Q: What volume of the unit cell has been measured for Mg2SiO4 (Pnma, 28 atoms per cell, 295 K, diffraction)?
A: 290.4 Å³.

Task: give the experimental result for LaB6 (cubic hexaboride, Pm-3m, 7 atoms per cell, 10 K, neutron powder diffraction).
Answer: volume of the unit cell 71.61 Å³